GGA-PBEsol predicts that Sc2HgC (R-3m) has a total magnetic moment per atom of 0.05 Bohr magnetons per atom. VASP (PBEsol with hybrid band edges) predicts that germanium (dopant: aluminum, concentration: 10^19.7 atoms/cm³, growth temperature: 800 °C) has a log10 of the free hole concentration p in cm⁻³ of 19.70, a log10 of the solubility limit in cm⁻³ of 20.35 and a thermodynamic supersaturation of -0.359 eV. In the lab, LiCoO2 (R-3m) shows a volume of 8.04 Å³/atom (298 K, diffraction). PET-MAD-S 1.6 (machine-learned potential) gives layered lithium cobalt oxide (R-3m) a cell volume per atom of 8.0 A^3/atom. r2SCAN+U fit to orders, mean field predicts that VO (Cmcm) (transition: Néel) has a Néel temperature in the mean-field approximation from a fit to the energies of magnetic configurations of 1503 K. r2SCAN+rVV10 predicts that Sb$_2$Se$_2$S (R-3m) has a total magnetic moment per atom of 0.00 Bohr magnetons per atom. PBEsol+D3(BJ) gives In$_2$Ga$_2$PSbAs$_2$ (C2) (remark: doubtful: it includes the strain energy of another functional's geometry) an enthalpy of formation of -0.13 eV atom⁻¹. HSE predicts that the lutetium hafnium oxide Lu$_2$HfO$_5$ (C2/c) has a computed smallest valence-to-conduction band separation at the same k-point of 6.31 eV. Measurements on unstrained ZnSe (zincblende, F-43m) find a band gap of 2.67 eV. HSE06@PBE gives zinc-blende ZnSe (F-43m) (-1.6% biaxial strain in the (001) plane) a computed lowest direct band-gap energy E$_{dir}$ of 2.403 eV. HSE gives the lithium magnesium oxide Li$_2$MgO$_2$ (Fdd2) a computed smallest valence-to-conduction band separation at the same k-point of 5.69 eV. SevenNet-0 (machine-learned potential) predicts that the zirconium tantalum silicide ZrTaSi$_2$ (R-3m) (remark: doubtful: it relaxed to a cell whose proportions differ from the given one's by over 8%; without LO-TO splitting) has an ω$_{max}$(Γ) of 375 cm⁻¹. When unstrained AlP (sphalerite, F-43m) is measured, the band gap is 2.5 eV (298 K). GW (G0W0@PBE) gives zinc-blende aluminum phosphide (F-43m) (+2.4% biaxial strain in the (001) plane, other dimensions held) a computed band gap of 2.23 eV. r2SCAN+rVV10 gives ZnBeTe2 (Pmc21) a calculated density of 5.44 g/cm³, an energy relative to competing phases of 18 meV atom⁻¹ and an E$_{coh}$ per atom of 3.12 eV atom⁻¹.